Formula, Space group, Functional, Spin moment of Ce [μB], lab value
Ce15B8N25, R-3c, HSE, 0.93, -
CeRhIn5, #123, r²SCANh, 1.01, "ordered moment = 0.54 μB (for Ce, at 1.5 K, by neutron diffraction, on a single crystal)"
cerium monosilicide (CeSi), #62, RPBE, 0.76, -